First-principles data

Na2Se (sodium selenide) [Fdd2] by PBEsol (remark: without LO-TO splitting) → highest Γ-point phonon frequency 215 1/cm
MnNb3O6 [C2/m] by r2SCAN+U → bulk elastic modulus 194 GPa
Ba2AuIn3Al4 [P-4m2] by r2SCAN → ε1 at 633 nm -1.0, imaginary permittivity ε″ at 633 nm 29
RaFe2Se3 [Pm] by r2SCAN+rVV10 (remark: has imaginary modes; without LO-TO splitting) → highest Γ-point phonon frequency 295 1/cm
MnHf3Se6 [R-3] by r2SCAN → maximum integrated spin magnetization within an atomic sphere 4.13 Bohr magnetons
La3AlSe6 [Cmc21] by r2SCAN+rVV10 → shortest Al–Se bond length 2.39 Å, shortest La–Se bond length 2.91 Å
Rb3Er(PO4)2 [P-3m1], conduction-band electrons by r2SCAN + SOC → Seebeck coefficient α for a doping density of 1e+18/cm³ at 900 K -537 μV K⁻¹, Seebeck coefficient α for a doping density of 1e+19/cm³ at 900 K -340 μV K⁻¹, Seebeck coefficient α for a doping density of 1e+20/cm³ at 900 K -159 μV K⁻¹
(B2O3)0.353(Al2O3)0.328(BaO)0.319 glass by r2SCAN+rVV10 (remark: a learned potential made the glass) → gravimetric density 3.201 g/cm³, elastic modulus 52.433 GPa, average cation CN 4.409, bond length averaged over all bonds 2.011 Å, energy of formation ΔEf -2.979 eV per atom
CaF2-type nickel disilicide, (001) plane strained biaxially by +1.5% by GFN1-xTB (tight binding) → average volume per atom 15.0 Å³/atom; vs lab value: unstrained NiSi2 (Fm-3m): volume 13.17 Å³/atom (diffraction)
Nb2VMn3 [P4/mmm], (110) plane strained biaxially by +2% by HSE06 (remark: without LO-TO splitting) → highest Γ-point phonon frequency 348 1/cm
LaYGe2 [Amm2] by r2SCAN → magnetic moment 0.06 μB per atom
NbVO4 [C2/m] by r2SCAN+U shifted to the HSE06 gap → n∞ 2.14, electronic contribution to the dielectric constant 4.59, RI at 589 nm 2.23, optical anisotropy Δn in the long-wavelength limit 0.113, optical birefringence at 589 nm 0.136, Abbe no. 15
CdHg2ZnS4 [R3m] by PBEsol+D3(BJ) → electron effective mass m* 0.06 m_e
BaAlSi [P-6m2] by r2SCAN → enthalpy of formation -0.47 eV per atom
FeNi6Cu [P-6m2] by r2SCAN → shear modulus 85.6 GPa, Young's modulus E 226 GPa, Poisson ratio 0.32, volumetric mass density 9.06 g/cm³, modulus of hydrostatic compression 206 GPa, elastic anisotropy (universal index) 0.30
stibnite antimony trisulfide, vacant S site, Wyckoff 4c, x = 0.2, y = 0.25, z = 0.31, in the chemical potential limit that most favors the defect by r2SCAN+rVV10 with HSE06 band edges (remark: further charges may be stable) → formation energy with the Fermi level at midgap 0.70 eV